- lanthanum yttrium aluminum oxide (LaYAl2O6) (R32, No. 155): WC (remark: doubtful) hole effective mass mh* harmonically averaged over directions 0.972 m0
- ZrSiC2 (P3m1, No. 156), +2.4% uniaxial strain along [11-20]: PBEsol hole effective mass mh* harmonically averaged over directions 0.283 m0, modulus of rigidity (Hill average) 54.03 GPa, Young's modulus E in the Hill approximation 145.6 GPa, energy relative to the unstrained structure 4.074 meV per atom, applied uniaxial stress (σ > 0 for tension) 4.089 GPa
- CdGa2S4 (Fd-3m), +2.4% uniaxial strain along [001]: mBJ (remark: doubtful) hole effective mass mh* harmonically averaged over directions 0.840 m0; vs measured: unstrained CdGa2S4 (I-4): hole mass 0.59 m_e (single crystal, 10 K, analysis of measured exciton spectra)
- SnSSe (Cm, No. 8), +1% uniaxial strain along [010]: PBE+D3(BJ) (remark: doubtful) hole effective mass mh* harmonically averaged over directions 0.835 m0